CuSbS2 (space group Pnma, orthorhombic) by r²SCAN+rVV10 → E_hull 99 meV/atom, atomization energy per atom 3.50 eV per atom, density 4.66 g/cm³, formation energy per atom including spin-orbit coupling -0.225 eV per atom; vs measured: density 4.959 g/cm³ (chalcostibite, natural mineral, specific gravity), formation enthalpy -126.9 kJ/mol, or -0.3288 eV/atom (powder, 298 K, EMF with a Cu+ solid electrolyte)
SnZrRu2 (space group P4/mmm, tetragonal) by DFT-r2SCAN → formation enthalpy -0.58 eV per atom
AlPd12Hf3 (space group P4/mmm, tetragonal) by DFT-r2SCAN → DOS at E_F with SOC 0.11 per eV per atom
AgNi8Y3 (space group Cm, monoclinic), neutral Ni monovacancy (V_Ni) (site 3 of 4), pure-element reservoirs, 36-atom supercell by BEEF-vdW (remark: doubtful: it includes the strain energy of another functional's geometry) → formation energy E_f 1.70 eV